{"compound": "half-Heusler TiCoAs", "space_group": "F-43m", "method": "r2SCAN meta-GGA", "cell volume per atom [A^3/atom]": 14.4}
{"compound": "Sm2B4O9", "space_group": "P-1", "method": "r2SCAN meta-GGA", "cell volume per atom [A^3/atom]": 9.6}
{"compound": "Cr1 O6 Pb2 W1", "space_group": "Fm-3m, no. 225", "system": "under uniaxial strain of +1.6% in the [110] direction", "method": "r2SCAN meta-GGA", "cell volume per atom [A^3/atom]": 12.4}
{"compound": "Ag2 O2 Pb1", "space_group": "C2/c, no. 15", "expt.": "volume = 17.34 Å³/atom (diffraction)", "method": "r2SCAN meta-GGA", "cell volume per atom [A^3/atom]": 17.7}
{"compound": "Ag1 Cu1 F6 Fe1", "space_group": "C2/c, no. 15", "method": "r2SCAN+U", "cell volume per atom [A^3/atom]": 13.7}
{"compound": "Al2 Bi1 Sb1", "space_group": "I-42d, no. 122", "method": "r2SCAN+rVV10", "cell volume per atom [A^3/atom]": 30.5}
{"compound": "La2 S3", "space_group": "Pnma, no. 62", "expt.": "volume = 25.78 Å³/atom (diffraction)", "method": "DFT (PBE)", "cell volume per atom [A^3/atom]": 25.2}
{"compound": "Fe6Pd", "space_group": "I4/mmm", "method": "r2SCAN meta-GGA", "cell volume per atom [A^3/atom]": 12.3}
{"compound": "Zn2CdO3", "space_group": "Immm", "method": "r2SCAN meta-GGA", "cell volume per atom [A^3/atom]": 10.9}
{"compound": "C2MgN2Se2", "space_group": "P21/c", "method": "r2SCAN+D3(BJ)", "cell volume per atom [A^3/atom]": 19.3}
{"compound": "Hf2 Se1 Te5", "space_group": "Pm, no. 6", "method": "r2SCAN+D3(BJ)", "cell volume per atom [A^3/atom]": 28.3}
{"compound": "B4 V1 Zr1", "space_group": "Pbam, no. 55", "method": "r2SCAN meta-GGA", "cell volume per atom [A^3/atom]": 9.3}
{"compound": "Si4S7O", "space_group": "P1", "method": "r2SCAN meta-GGA", "cell volume per atom [A^3/atom]": 21.5}
{"compound": "Hf2V2FeRuNi2", "space_group": "Pmm2", "system": "1 + 1 superlattice", "method": "DFT (PBEsol)", "cell volume per atom [A^3/atom]": 13.8}
{"compound": "Cu4 Pd1 Zn3", "space_group": "Im-3m, no. 229", "method": "HSE06 hybrid DFT", "cell volume per atom [A^3/atom]": 13.2}
{"compound": "rutile SnO2", "space_group": "P42/mnm", "system": "+0.8% uniaxial strain along [110]", "expt.": "unstrained SnO2 (P42/mnm): volume = 11.92 Å³/atom (diffraction)", "method": "HISS", "cell volume per atom [A^3/atom]": 11.8}